Computed values

## PbYF7 (space group P21)
r2SCAN results
ΔH_f: -3.1 eV per atom

## Y9C (space group R-3m), spin-restricted
r2SCAN results
ΔH_f: 0.0 eV per atom

## LiNi3Si (space group Cmcm)
r2SCAN results
ΔH_f: -0.4 eV per atom

## AuInBiAs (space group P-3m1)
optB86b-vdW results
ΔH_f: 0.2 eV per atom

## Ag3SF2 (space group Immm)
vdW-DF-cx results
ΔH_f: -0.8 eV per atom

## HfTiCu (space group P4/nmm)
PET-MAD-S 1.6 (machine-learned potential) results
ΔH_f: -0.1 eV per atom

## FeCo3Ni2 (space group Cmmm)
r2SCAN results
ΔH_f: 0.0 eV per atom

## LaMnSi2 (space group Cmcm)
r2SCAN results
ΔH_f: -0.7 eV per atom

## chalcopyrite ZnGeAs2 (space group I-42d)
PBEsol results
ΔH_f: -0.1 eV per atom
experimental value: formation enthalpy -73.2 kJ/mol, or -0.19 eV/atom

## Ce2CuMnS5 (space group Cmc21)
r2SCAN results
ΔH_f: -1.6 eV per atom

## ScRu2RhC (space group P4/mmm)
r2SCAN results
ΔH_f: -0.4 eV per atom

## HfTi2AuC (space group P4/mmm)
r2SCAN results
ΔH_f: -0.7 eV per atom

## Au3VTe4 (space group P-43m)
rev-vdW-DF2 results
ΔH_f: -0.1 eV per atom

## LaCrO3 (lanthanum chromite) (space group Imma)
r2SCAN+U results
ΔH_f: -3.2 eV per atom
experimental value: LaCrO3 (Pnma): formation enthalpy -1536 kJ/mol, or -3.184 eV/atom (298.15 K, from solid-state cell emf measured at 875-1175 K)

## Cs2Ho2NpSe6 (space group C2/m)
r2SCAN+rVV10 results
ΔH_f: -1.9 eV per atom

## SrCaCuGe3 (space group Fmmm)
r2SCAN results
ΔH_f: -0.6 eV per atom

## GdLuO3 (space group P-3m1), 2/2 superlattice
PBEsol results
ΔH_f: -3.6 eV per atom

## Ti5RhGa6 (space group Immm)
r2SCAN results
ΔH_f: -0.5 eV per atom

## ordered Ni3Sn0.25Si0.75 (space group P4/mmm)
PBEsol results
ΔH_f: -0.4 eV per atom

## chalcocyanite (copper sulfate)
vdW-DF-cx results
ΔH_f: -1.1 eV per atom
experimental value: formation enthalpy -771.4 kJ/mol (chalcocyanite, 298.15 K)

## Bi2Pd3Se6 (space group I-43m)
HSE06 results
ΔH_f: -0.4 eV per atom

## ThOI2 (space group R3m)
rVV10 results
ΔH_f: -2.6 eV per atom
experimental value: ThOI2 (phase not stated): formation enthalpy -237.6 kcal/mol (298 K)

## SrCu3 (space group R-3m)
PBEsol results
ΔH_f: 0.0 eV per atom

## ThPuO4 (space group R-3m)
r2SCAN results
ΔH_f: -3.9 eV per atom